{"compound": "BaTl2In2", "space_group": "I4/mmm", "method": "DFT (r2SCAN)", "average volume per atom [A^3/atom]": 31.8}
{"compound": "HfMoCN", "space_group": "P3m1", "method": "DFT (r2SCAN)", "average volume per atom [A^3/atom]": 11.2}
{"compound": "Ni2NbBO6", "space_group": "Pnma", "method": "DFT (r2SCAN)", "average volume per atom [A^3/atom]": 9.7, "expt.": "volume 9.73 Å³/atom (diffraction)"}
{"compound": "Mg2SiO4", "space_group": "Fd-3m", "method": "PET-OMAD-S (machine-learned potential)", "average volume per atom [A^3/atom]": 9.4, "expt.": "volume 9.36 Å³/atom (diffraction)"}
{"compound": "GaAlN2", "space_group": "P3m1", "method": "DFT-PBEsol", "average volume per atom [A^3/atom]": 10.9}
{"compound": "YCu5Sn", "space_group": "Pnma", "method": "DFT (r2SCAN)", "average volume per atom [A^3/atom]": 15.2}
{"compound": "cadmium diarsenide (CdAs2)", "space_group": "I4122", "system": "ε_biax = -0.8% in the (001) plane", "method": "PET-OMat-S (machine-learned potential)", "average volume per atom [A^3/atom]": 26.4}
{"compound": "YNi4B", "space_group": "P6/mmm", "method": "DFT-PBEsol", "average volume per atom [A^3/atom]": 12.0}
{"compound": "D022 titanium trialuminide", "space_group": "I4/mmm", "method": "MACE-MPA-0 (machine-learned potential)", "average volume per atom [A^3/atom]": 15.6}
{"compound": "MgCd2S3", "space_group": "P-3m1", "method": "r²SCAN+rVV10", "average volume per atom [A^3/atom]": 19.2}
{"compound": "BeTe", "space_group": "F-43m", "method": "PET-OMAD-S+D3(BJ) (machine-learned potential)", "average volume per atom [A^3/atom]": 21.3}
{"compound": "Tl2CuNiCl6", "space_group": "P4/mmm", "method": "r²SCAN+U", "average volume per atom [A^3/atom]": 22.6}